{"formula": "hexagonal AgHf5Sn3", "sg": "P63/mcm, no. 193", "case": "yttrium substitutional on hafnium (Y_Hf) (7-fold site), 1 in 20", "xc": "r²SCAN+SOC", "electronic density of states near the Fermi level (within about 0.4 eV) [states/eV per atom]": 0.648}
{"formula": "chalcopyrite As2MgSn", "xc": "r²SCAN+rVV10", "shear modulus G [GPa]": 24.5, "tensile modulus [GPa]": 64.1, "Poisson ratio": 0.31, "D_calc [g/cm^3]": 4.44, "bulk modulus [GPa]": 55.0, "universal anisotropic index": 0.83}
{"formula": "hexagonal Al3C2O5Sc3", "sg": "P63/mmc, no. 194", "xc": "r²SCAN+rVV10", "formation energy [eV per atom]": -2.59}
{"formula": "orthorhombic Hf3InTi", "sg": "Cmcm, no. 63", "xc": "r2SCAN meta-GGA", "interband part of Im ε(ω) at a photon energy of 0.5 eV": 75, "interband part of Im ε(ω) at a photon energy of 0.75 eV": 52, "interband part of Im ε(ω) at a photon energy of 1 eV": 44, "interband part of Im ε(ω) at a photon energy of 1.25 eV": 35, "interband part of Im ε(ω) at a photon energy of 1.5 eV": 31, "interband part of Im ε(ω) at a photon energy of 2 eV": 21}
{"formula": "cubic CuS8Sn4", "sg": "F-43m, no. 216", "xc": "r2SCAN meta-GGA", "centre of gravity of the occupied S 3p states with respect to the Fermi energy [eV]": -4.08}
{"formula": "orthorhombic O3W", "sg": "Pbcm, no. 57", "case": "-1.5% uniaxial strain along [100]", "xc": "PET-OMat-S (machine-learned potential)", "remark": "doubtful", "average volume per atom [Å³ per atom]": 14.2, "measured": "unstrained O3W (P21/c): volume 13.22 Å³/atom (diffraction)"}
{"formula": "tetragonal ErFe4Ge2", "sg": "P42/mnm, no. 136", "xc": "r2SCAN meta-GGA", "D_calc [g/cm^3]": 8.47, "energy relative to the most stable decomposition products [meV per atom]": 63, "electronic DOS g(EF) [per eV per atom]": 0.49}
{"formula": "rhombohedral Br3Sc", "sg": "R-3, no. 148", "case": "conduction electrons", "xc": "r²SCAN+SOC", "Seebeck coefficient at 600 K and a carrier concentration of 1e+18 cm⁻³ [μV K⁻¹]": -822, "Seebeck coefficient at 600 K and a carrier concentration of 1e+19 cm⁻³ [μV K⁻¹]": -623, "Seebeck coefficient at 600 K and a carrier concentration of 1e+20 cm⁻³ [μV K⁻¹]": -425, "Seebeck coefficient at 600 K and a carrier concentration of 1e+21 cm⁻³ [μV K⁻¹]": -225}
{"formula": "Hf3Pd2Sn3", "sg": "P-62m", "xc": "HSE06 hybrid DFT", "calculated electronic band gap [eV]": 0.00}
{"formula": "Bi2OSe2", "sg": "Cmc21", "case": "at 300 K", "xc": "r²SCAN+rVV10", "lattice thermal conductivity κL in the a direction [W m-1 K-1]": 1.4, "κL along b [W m-1 K-1]": 0.67, "c-axis lattice thermal conductivity [W m-1 K-1]": 0.67}
{"formula": "orthorhombic Li2O3Si", "sg": "Cmc21, no. 36", "case": "at 600 K", "xc": "r2SCAN meta-GGA", "median mean free path of heat-carrying phonons [nm]": 15, "median vg of heat-carrying phonons [km/s]": 4.2, "thermal-conductivity-weighted median phonon lifetime [ps]": 3.3}
{"formula": "rhombohedral LaO3Sb", "sg": "R3m, no. 160", "xc": "r2SCAN meta-GGA", "calculated V(∂Eg^dir/∂V) [eV]": 2.39, "bulk modulus [GPa]": 31.9}